Laboratory data

By experiment, one obtains for C3H4O2N4 (P21/c, 52 atoms per cell, 100 K, diffraction) a volume of the unit cell of 516.2 Å³.

By experiment, one obtains for EuMg2Bi2 (trigonal CaAl2Si2-type, P-3m1, 5 atoms per cell, 300 K, powder XRD) a volume of the unit cell of 154.8 Å³.

Measurements on C60 (2D rhombohedral polymer, R-3m, hexagonal axes, Z = 3, X-ray diffraction) yield a volume of the unit cell of 1811 Å³.

By experiment, one obtains for Ca2ZnSi2O7 (hardystonite, P-421m, 24 atoms per cell, X-ray diffraction) a volume of the unit cell of 308.1 Å³.

By experiment, one obtains for PrSi2Ni2 (I4/mmm, 10 atoms per cell, diffraction) a volume of the unit cell of 157.7 Å³.

Measurements on K2NaAg3C6N6 (P-31m, 18 atoms per cell, diffraction) yield a volume of the unit cell of 369.3 Å³.

Measurements on C6H7O4N5S (P-1, Z = 2, 298 K, diffraction) yield a volume of the unit cell of 476.8 Å³.

Measurements on Cs2DyCl5 (Pnma, 32 atoms per cell, diffraction) yield a volume of the unit cell of 1091 Å³.

By experiment, one obtains for PrSi2Os2 (I4/mmm, Z = 2, diffraction) a volume of the unit cell of 172 Å³.

By experiment, one obtains for Fe4N (γ', Pm-3m, 5 atoms per cell, N-rich limit of homogeneity range) a volume of the unit cell of 54.92 Å³.

Measurements on Li8IrO6 (Li8SnO6 type, R-3, hexagonal axes, Z = 3) yield a volume of the unit cell of 382.4 Å³.

Measurements on Rb2ZnBr4 (Pna21, Z = 4, diffraction) yield a volume of the unit cell of 997.8 Å³.

By experiment, one obtains for RbPdF3 (cubic perovskite, Pm-3m, 5 atoms per cell, single crystal) a volume of the unit cell of 78.95 Å³.

By experiment, one obtains for C3H5NCl (P-1, Z = 2, 100 K, diffraction) a volume of the unit cell of 196.3 Å³.

By experiment, one obtains for Li2ZrTeO6 (R3, hexagonal axes, 30 atoms per cell, X-ray diffraction) a volume of the unit cell of 320.8 Å³.

Measurements on MgSi7Ir3 (R-3c, hexagonal axes, Z = 6, 294 K, diffraction) yield a volume of the unit cell of 978.3 Å³.

Measurements on Rb2SiP4O13 (P-1, 40 atoms per cell, diffraction) yield a volume of the unit cell of 554.1 Å³.

By experiment, one obtains for HfTe6Cl6 (Pbcm, Z = 4, diffraction) a volume of the unit cell of 1576 Å³.

Measurements on SnTe (Fm-3m, Z = 4, powder XRD) yield a volume of the unit cell of 252.8 Å³.

By experiment, one obtains for CaF2 (Fm-3m, 12 atoms per cell, host lattice for dilute Eu2+ doping) a volume of the unit cell of 162.8 Å³.

Measurements on LiCaFeF6 (trigonal, P-31c, 18 atoms per cell) yield a volume of the unit cell of 222.7 Å³.

By experiment, one obtains for HgTe (zincblende, F-43m, 8 atoms per cell, 300 K) a volume of the unit cell of 270 Å³.

Measurements on C8H6N2O5W (P-1, Z = 2, 153 K, diffraction) yield a volume of the unit cell of 541.5 Å³.

Measurements on AlMn3C (cubic antiperovskite, Pm-3m, 5 atoms per cell) yield a volume of the unit cell of 57.33 Å³.

Measurements on Ba2TeO (P4/nmm, 8 atoms per cell, 200 K, diffraction) yield a volume of the unit cell of 252 Å³.

By experiment, one obtains for Lu2MnS4 (Fd-3m, 56 atoms per cell, diffraction) a volume of the unit cell of 1303 Å³.

Measurements on BaIr2P2 (ThCr2Si2-type tetragonal, I4/mmm, 10 atoms per cell, single crystal, single-crystal X-ray diffraction) yield a volume of the unit cell of 195.6 Å³.

Measurements on MgAl2O4 (spinel, Fd-3m, Z = 8, inversion 0.07) yield a volume of the unit cell of 528.1 Å³.

Measurements on Nb6HI11 (Pna21, 72 atoms per cell, diffraction) yield a volume of the unit cell of 2363 Å³.

Measurements on MnSn(BO3)2 (tusionite, dolomite type, R-3, hexagonal axes, 30 atoms per cell) yield a volume of the unit cell of 303.6 Å³.

Measurements on HgAl2S4 (spinel, Fd-3m, 56 atoms per cell, metastable high-pressure phase) yield a volume of the unit cell of 1086 Å³.

Measurements on CaWO4 (scheelite, I41/a, 24 atoms per cell, 298 K, X-ray diffraction) yield a volume of the unit cell of 312.5 Å³.